First-principles data

formula  space group  system  theory  remark  result  measured
Si0.78125Ge0.21875–Si0.40625Ge0.53125Sn0.0625 heterointerface (substrate: Si0.5Ge0.5(001))  -  -  HSE06 with spin–orbit coupling  -  band offset CBM(Si0.40625Ge0.53125Sn0.0625) − CBM(Si0.78125Ge0.21875) 0.298 eV; band offset VBM(Si0.78125Ge0.21875) − VBM(Si0.40625Ge0.53125Sn0.0625) -0.414 eV; calculated band gap E_g of Si0.78125Ge0.21875 0.870 eV; calculated band gap E_g of Si0.40625Ge0.53125Sn0.0625 0.754 eV  -
Al7 Ga4 Pu3  C2/m, no. 12  -  r2SCAN meta-GGA  -  Drude plasma energy ħΩ_p 1.64 eV; rms band velocity at the Fermi level 1.96 ×10⁵ m/s; electrical resistivity times electron MFP 41.1 ×10⁻¹⁶ Ω m²; ħω_p,min 1.38 eV; maximum plasma frequency 1.77 eV; electrical resistivity times electron mean free path (ρ·λ) for transport along the best axis 35.8 ×10⁻¹⁶ Ω m²  -
Ag1 B1 C4 N4  P-43m, no. 215  -  r2SCAN+rVV10  -  atomic volume 18.7 Å³/atom  -
Ga1 Ge1 Sc2  P21/m, no. 11  -  r2SCAN meta-GGA  -  (ρλ)_max (worst transport axis) 39.8 ×10⁻¹⁶ Ω m²  -
Mn1 O8 Tc3  Cm, no. 8  treated as non-magnetic  r2SCAN meta-GGA  -  ρ_calc 6.52 g/cm^3; cohesive energy (E_coh) 5.31 eV/atom; DOS at the Fermi level 0.463 per eV per atom  -
trirutile V2WO6  -  (001) surface plane, VO2 termination above WO2  r2SCAN+U  -  atom-projected moment m of the V atoms closest to the surface 1.33 μB  -
Al2 O11 Te4  P21/c, no. 14  -  r2SCAN meta-GGA  -  energy separation ΔE to the next valence band 0.00 eV  -
Hg1 Te3 Zn2  Cc, no. 9  -  an optimally tuned hybrid with spin-orbit coupling  -  calculated E_g 1.35 eV  -
Br1 Hg2 In1  Cmcm, no. 63  -  r2SCAN+rVV10  -  R at λ = 450 nm 57 %; R at λ = 550 nm 57 %; R at λ = 633 nm 49 %; R at λ = 650 nm 47 %  -
Ba2Pt6GaSi  R-3m  -  r2SCAN meta-GGA  -  real permittivity ε′ at 633 nm 2.5; imaginary relative permittivity (2nk) at 633 nm 18  -
Ca1 Ga2 In1  P4/mmm, no. 123  -  r2SCAN meta-GGA  -  imaginary part of the interband dielectric function at 0.5 eV 82; imaginary part of the interband dielectric function at 0.75 eV 52; imaginary part of the interband dielectric function at 1 eV 63; imaginary part of the interband dielectric function at 1.25 eV 46; imaginary part of the interband dielectric function at 1.5 eV 31; imaginary part of the interband dielectric function at 2 eV 16  -
O6 Pd1 Sr1 Te1  P312, no. 149  (11-22) surface plane, O termination above 2 O  r2SCAN meta-GGA  -  change in distance of the outermost O atoms from the slab midplane on relaxation -0.10 Å  -
C8H13ClN2O4Pd  P21/m, no. 11  -  r2SCAN+rVV10  -  C 2p orbital occupancy per atom 2.9; occupied C 2p band centre relative to the VBM -4.63 eV; O 2p orbital occupancy per atom 4.7; occupied O 2p band centre relative to the VBM -3.15 eV; Cl 3p orbital occupancy per atom 1.4; occupied Cl 3p band centre relative to the VBM -7.71 eV  -
amorphous Si38Ge31Se31  -  -  r2SCAN+rVV10  a learned potential made the glass; this method failed its lab check; its conductivities tend to be low  Allen-Feldman thermal conductivity at 100 K 0.213 W/m-K; Allen-Feldman thermal conductivity at 150 K 0.239 W/m-K; Allen-Feldman thermal conductivity at 200 K 0.251 W/m-K; Allen-Feldman thermal conductivity at 250 K 0.258 W/m-K; Allen-Feldman thermal conductivity at 400 K 0.266 W/m-K; Allen-Feldman thermal conductivity at 500 K 0.268 W/m-K  -
Co1 Fe4 Ni2  Fmm2, no. 42  -  HSE06 hybrid DFT  -  density of states N(E) averaged over approximately E_F ± 0.2 eV 0.323 states/eV per atom; spin polarization P close to the Fermi level -35.05 %; highest spin moment of any atom 3.048 μB  -
Ga1 La2 Ni3  P-6m2, no. 187  -  DFT (PBEsol)  -  bulk elastic modulus 89 GPa  -
Sr2NF  Fd-3m  S on N's site, in the growth that favours it most  r2SCAN with HSE06 band edges  further charges may be stable  defect formation energy at the valence band maximum (q = 0) 2.00 eV  -
Ba1 Cd1 O12 P4  P21/c, no. 14  -  r2SCAN meta-GGA  -  hole effective mass at 3° from the c axis 48 m_0  -
LaNiO3  Pnma  -  r2SCAN+U  -  orbital-resolved DOS at E_F for La 5d (eV⁻¹ per La atom) 0.006; orbital-resolved DOS at E_F for La 4f (eV⁻¹ per La atom) 0.004; orbital-resolved DOS at E_F for Ni 3d (eV⁻¹ per Ni atom) 0.17; orbital-resolved DOS at E_F for O 2p (eV⁻¹ per O atom) 0.14  -
As1 Ba1 N1 Sr2  P4/mmm, no. 123  -  r2SCAN with spin–orbit coupling  The undoped crystal's own electrons and holes change the coefficient by 10 μV/K or more up to 10¹⁹ per cm³ at 300 K, up to 10²⁰ at 600 K and up to 10²⁰ at 900 K, and the second set's often at heavier doping and lower temperature too. Those values, of which some even have their sign reversed, hang on the gap, and on giving electrons and holes the same relaxation time. r2SCAN usually makes a gap too narrow. HSE06 gives these bands a gap of 0.50 eV  undoped thermopower S at 300 K with relaxation time inversely proportional to the DOS -125 μV/K; undoped thermopower S at 600 K with relaxation time inversely proportional to the DOS -95 μV/K; undoped thermopower S at 900 K with relaxation time inversely proportional to the DOS -89 μV/K  -
Cu1 Fe2 Ir1  Cmmm, no. 65  -  r2SCAN meta-GGA  -  atomic volume 12.8 Å³/atom  -
B3 Ti1 W1  Cmcm, no. 63  -  r2SCAN meta-GGA  -  imaginary part of the interband dielectric function at 0.5 eV 56; imaginary part of the interband dielectric function at 0.75 eV 54; imaginary part of the interband dielectric function at 1 eV 44; imaginary part of the interband dielectric function at 1.25 eV 36; imaginary part of the interband dielectric function at 1.5 eV 27; imaginary part of the interband dielectric function at 2 eV 21  -
Rh2ZnB  P21/m  neutral Zn vacancy, 32-atom cell  r2SCAN meta-GGA  -  density of states N(E) averaged over approximately E_F ± 0.4 eV 0.408 states/eV per atom  -
Mo1 Rh1 Ru1 W1  Pmmm, no. 47  -  r2SCAN meta-GGA  -  orbital-resolved DOS at E_F for W 5d (eV⁻¹ per W atom) 0.58; orbital-resolved DOS at E_F for Mo 4d (eV⁻¹ per Mo atom) 0.74; orbital-resolved DOS at E_F for Ru 4d (eV⁻¹ per Ru atom) 0.71; orbital-resolved DOS at E_F for Rh 4d (eV⁻¹ per Rh atom) 0.44  -
Pd2AuZn3  P4/mmm  -  PET-OMAD-S (machine-learned potential)  -  atomic volume 14.2 Å³/atom  -
Fe1 Pd4 Pt4  I4/mmm, no. 139  -  r2SCAN meta-GGA  -  density of states at the Fermi energy including spin-orbit interaction 0.78 per eV per atom  -
TiWMn2  Fm-3m  -  r2SCAN meta-GGA  metallic, and in good metals electrons carry most of the heat  K/μ 1.93; longitudinal elastic wave velocity (v_l) 6.34 km/s; transverse elastic wave velocity v_t 3.51 km/s; Debye-averaged speed of sound 3.91 km/s; T_D 495 K; minimum lattice thermal conductivity 1.3 W/m-K  -
Na2 O7 Ti3  P21/m, no. 11  -  r2SCAN meta-GGA  -  atomic volume 12.2 Å³/atom  volume = 12.16 Å³/atom (diffraction)
L12 ScPd3  -  -  r2SCAN meta-GGA  -  plasma frequency 4.9 eV; square root of the mean-square Fermi velocity 0.48 ×10⁶ m/s; logarithmic average phonon frequency ω_log 13 meV; λ-weighted rms phonon frequency √⟨ω²⟩ 16 meV; λ⟨ω²⟩ 61 meV²; phonon energy ħω where cumulative λ(ω) reaches λ/2 14 meV  -
VSbO5  C2/c  holes  r2SCAN with spin–orbit coupling  -  maximum power factor divided by relaxation time at 300 K 12 ×10¹⁰ W/(m K² s); maximum power factor divided by relaxation time at 600 K 16 ×10¹⁰ W/(m K² s); maximum power factor divided by relaxation time at 900 K 16 ×10¹⁰ W/(m K² s)  -
Ba1 Ce1 Cr1 N4  P21/m, no. 11  -  r2SCAN meta-GGA  -  electric field gradient V_zz at Ba -7.76 ×10²¹ V/m²; Ba quadrupolar asymmetry parameter η_Q 0.81; absolute value of the nuclear quadrupole coupling constant of barium 44.3 MHz; highest pure quadrupole resonance frequency of barium 24.4 MHz; electric field gradient V_zz at Ce 14.9 ×10²¹ V/m²; Ce quadrupolar asymmetry parameter η_Q 0.51  -
Na4Ge2Se5  P-1  -  r2SCAN+rVV10  -  electron DOS effective mass 1.1 m_0; CB effective density of states at 300 K 2.8e+19 cm⁻³; energy distance from the lowest conduction band to the next 0.57 eV; effective mass of a hole (m*_h) 3.2 m_0; hole density-of-states effective mass 6.6 m_0; VB effective density of states at 300 K 4.3e+20 cm⁻³  -